* HfY3Tl3S8 (R-3m): r²SCAN+rVV10 density of states effective mass for electrons 0.85 m_0, NC (300 K) 2e+19 cm⁻³, energy of the next conduction band above the lowest one 0.39 eV, hole effective mass 0.41 m_0, effective hole mass for density of states calculations 0.50 m_0, valence-band effective DOS at 300 K 8.9e+18 cm⁻³
* KVO2(HPO4) (Pbca): DFT-r2SCAN density of states effective mass for electrons 14 m_0, NC (300 K) 1.4e+21 cm⁻³, energy of the next conduction band above the lowest one 0.00 eV, hole effective mass 9.6 m_0, effective hole mass for density of states calculations 9.8 m_0, valence-band effective DOS at 300 K 7.7e+20 cm⁻³
* C10H6Cl6N2Zn (P-4b2): r²SCAN + SOC valence-band spin splitting 0.00 meV, conduction-band spin splitting 0.00 meV
* In3KAs2Te2 (P-4m2): DFT-PBEsol softest optical mode frequency at q = 0 (negative if unstable) 11.99 1/cm
* P6_3/mmc PtSb(10-11) deposited on C2/c Y2SiO5(10-1): r²SCAN+rVV10 with HSE06 band edges (remark: this method failed a lab check: a barrier's change between two metals on one substrate) electron Schottky barrier 3.12 eV, hole Schottky barrier 3.44 eV
* ordered Ta1.5Nb1.5Rh (Pmm2): DFT-r2SCAN (remark: metallic, and in good metals electrons carry most of the heat) B/G 2.13, longitudinal acoustic velocity 5.41 km/s, transverse elastic wave velocity vt 2.91 km/s, average sound velocity 3.25 km/s, θD 376 K, κL,min 0.94 W/(m K)
* Ti2O3 (C2/c): r²SCAN+U shear elastic modulus 72 GPa, Young's modulus (Y) 191 GPa [experimental value: Ti2O3 (α-Al2O3 type, R-3c): shear modulus 94.51 GPa (296 K, Hill average of single-crystal constants, ultrasonic pulse)]
* GaSb/In0.4375Al0.5625Sb heterojunction grown on GaSb(001): HSE06 + SOC conduction band step from the first layer to the second layer 0.423 eV, valence band step from the second layer to the first layer 0.126 eV, calculated band gap of the first layer 0.589 eV, calculated band gap of the second layer 1.138 eV
* 3R-MoSe2: r²SCAN+rVV10 thermal expansion coefficient along the a axis at 300 K 6.9 ppm/K, thermal expansion coefficient along the b axis at 300 K 6.9 ppm/K, linear thermal expansion coefficient along the c axis at 300 K 10.4 ppm/K [experimental value: MoSe2 (P63/mmc): linear thermal expansion coefficient 7.2 10⁻⁶/K (in the basal plane, 293 to 1073 K, X-ray diffraction)]
* KHTe (P21/m): DFT-r2SCAN harmonic mean of the directional hole effective masses 0.748 m_0, Hill shear modulus 5.16 GPa, Young's modulus (Voigt–Reuss–Hill average) 13.52 GPa, Poisson's ratio (Hill) 0.310, polycrystalline longitudinal sound velocity 2.484 km/s
* film of Fm-3m NaBr(100) on F-43m BeTe(110): r²SCAN+rVV10 with HSE06 band edges valence band step from the substrate to the film -2.36 eV, conduction band step from the substrate to the film 0.596 eV
* CuPtBa2 (R3m): PET-OMAD-S (machine-learned potential) E_form -0.37 eV/atom
* GaPd5Sc6 (Cmmm): DFT-r2SCAN real part of the dielectric function at 633 nm -4.3, absorptive part ε2 of the complex permittivity for 633 nm light 6.6
* Ag2BiGaS4 (I-4): EV93 mean clamped-ion dielectric constant 6.838, orientationally averaged refractive index in the long-wavelength limit 2.615
* BaZnTe2O7 (Ama2): DFT-r2SCAN average frequency weighted by the Ba partial VDOS 95 1/cm, average frequency weighted by the Zn partial VDOS 182 1/cm, average frequency weighted by the Te partial VDOS 216 1/cm, average frequency weighted by the O partial VDOS 433 1/cm
* SnZnPt2Ba (I-4m2): DFT-r2SCAN elastic constant C11 110 GPa, elastic constant C12 63.5 GPa, elastic constant C13 80.2 GPa, elastic constant C33 122 GPa, elastic constant C44 32.3 GPa, elastic constant C66 9.6 GPa